Calculated properties

## Y2Ni4RhGa3 (space group P-4m2)
r2SCAN results
E_form: -0.56 eV/atom

## Cs2Zr(PO4)2 (space group P-3m1)
r2SCAN results
E_form: -2.82 eV/atom

## FeScO2Br2 (space group Pmm2)
r2SCAN+U+rVV10 results
E_form: -2.15 eV/atom

## HfNbMoAl (space group F-43m)
r2SCAN results
E_form: -0.23 eV/atom

## BaMnO3 (space group P63mc)
BLYP results
E_form: -2.41 eV/atom

## MgV2O6 (space group C2/m)
r2SCAN results
E_form: -2.63 eV/atom
lab value: formation enthalpy -2200 kJ/mol (298 K, Kubaschewski's thermochemical tables)

## Ti2As (space group I4/mmm)
MS2 results
remark: doubtful: it includes the strain energy of another functional's geometry
E_form: -0.90 eV/atom

## NiAgPd2In2 (space group P3m1)
LDA results
remark: doubtful: it includes the strain energy of another functional's geometry
E_form: -0.32 eV/atom

## columbite-type NiV2O6
r2SCAN+U results
E_form: -2.10 eV/atom

## ScMg2In (space group P4/mmm)
r2SCAN results
E_form: -0.30 eV/atom

## CrRh5 (space group Cmmm)
r2SCAN results
E_form: -0.10 eV/atom

## Ti4AlSiN2 (space group Pmma)
r2SCAN results
E_form: -1.31 eV/atom

## Ag2SbF8 (space group C2/m)
HSE06 results
remark: doubtful: it includes the strain energy of another functional's geometry
E_form: -1.79 eV/atom

## TaNb2Re (space group Fm-3m)
r2SCAN results
E_form: -0.20 eV/atom

## ReRuOsB6 (space group Amm2)
r2SCAN results
E_form: -0.36 eV/atom

## AuCu4Sb (space group F-43m)
PET-OMat-S (machine-learned potential) results
E_form: 0.05 eV/atom